First-principles data

[PBEsol ΔSCF, scaled to measurement] Gd2ZrO5 in Pnma: estimated energy of Ce³⁺'s lowest 4f-5d absorption = 3.19 eV
[r2SCAN+U ΔSCF, scaled to measurement] Ca5Si2N6 in C2/m, monoclinic (remark: in a strongly distorted host): estimated energy of Ce³⁺'s lowest 4f-5d absorption = 1.96 eV
[PBEsol ΔSCF, scaled to measurement] LaYI3Br3 in R3, rhombohedral: estimated energy of Ce³⁺'s lowest 4f-5d absorption = 3.45 eV
[PBEsol ΔSCF, scaled to measurement] Li4Sr3Ge2N6 in Cm, monoclinic: estimated energy of Ce³⁺'s lowest 4f-5d absorption = 1.97 eV